Computed values

FrPtH (Cmcm, #63)
functional: HSE
bulk modulus: 21 GPa

Hf8C4N3 (C2/m, #12)
functional: r²SCAN
bulk modulus: 239 GPa

Sr3LaAu4 (Im-3m)
functional: r²SCAN
mean Bader charge on strontium atoms: 1.36 e
mean Bader charge on lanthanum atoms: 1.47 e
mean Bader charge on gold atoms: -1.39 e

NH4NO3-II
functional: r2SCAN+rVV10
energy above the convex hull: 209 meV per atom
atomisation energy per atom: 3.62 eV atom⁻¹
density: 1.82 g/cm³
experimental value: density 1.666 g/cm³ (δ, rhombohedral or tetragonal, phase stable 84.2-125.2 C, measurement temperature uncertain); NH4NO3 (solid, Pmmn): cohesive energy 2929.1 kJ/mol (enthalpy of atomisation at 298 K)

AgCr2PaO8 (I-4m2, #119)
functional: r2SCAN shifted to the HSE06 gap
n_o(589 nm): 2.64
refractive index along the c axis at 589 nm: 2.58

Pd8In2Ge (Immm, #71)
functional: r²SCAN
interband contribution to ε_2 at 3 eV: 9.2
interband contribution to ε_2 at 5 eV: 5.3

SrLaAuS3 (Cmcm), holes
functional: r2SCAN+SOC
maximum power factor divided by relaxation time at 300 K: 6.6 ×10¹⁰ W/(m K² s)
maximum power factor divided by relaxation time at 600 K: 19 ×10¹⁰ W/(m K² s)
maximum power factor divided by relaxation time at 900 K: 29 ×10¹⁰ W/(m K² s)

In0.625Al0.1875Ga0.1875As/InP on InP(001)
functional: HSE06+SOC
CBO (InP − In0.625Al0.1875Ga0.1875As): 0.169 eV
VBO (In0.625Al0.1875Ga0.1875As − InP): 0.359 eV
calculated bandgap of In0.625Al0.1875Ga0.1875As: 0.856 eV
calculated bandgap of InP: 1.384 eV

ceria (CeO2), +1% biaxial strain in the (111) plane
functional: r²SCAN
wavenumber of the lowest-lying optical phonon at the Brillouin zone centre (negative if imaginary): 260.7 cm-1
lattice thermal conductivity at 300 K, averaged over x, y and z: 12.78 W/(m·K)
lattice thermal conductivity κ_⊥ (normal to c) at 300 K: 12.41 W/(m·K)
c-axis phonon thermal conductivity κ_ph at T = 300 K: 13.51 W/(m·K)
direction-averaged lattice contribution to the thermal conductivity at 300 K with every element isotopically pure: 12.79 W/(m·K)
experimental value: unstrained CeO2 (Fm-3m): thermal conductivity 0.117 W/(cm K), or 11.7 W/(m K) (ceramic, 320.3 K, sintered, density 6.20 g/cm3), thermal conductivity 12.1 W/(m K) (typical insulator ceramic); unstrained CeO2 (fluorite, Fm-3m): thermal conductivity 12 W/(m K)

ordered Mg0.25Zn0.75Te (P-43m, #215), -1.5% biaxial strain in the (110) plane
functional: DD-RSH-CAM
calculated E_g (direct): 2.706 eV
experimental value: unstrained Mg0.25Zn0.75Te (alloy, F-43m): band gap 2.4 eV (UV-vis-NIR transmittance)

Ac2Zr2O7 (Fd-3m)
functional: r2SCAN shifted to the HSE06 gap
direct absorption onset at α = 10 μm⁻¹: 6.33 eV
absorption coefficient at 589 nm from direct transitions: 0.00 per μm
ideal solar cell efficiency for a 0.5 μm thick absorber with direct absorption only: 0.0 %

Hf4AgGaN2 (P-6m2)
functional: PET-MAD-S 1.6 (machine-learned potential)
bulk modulus: 146 GPa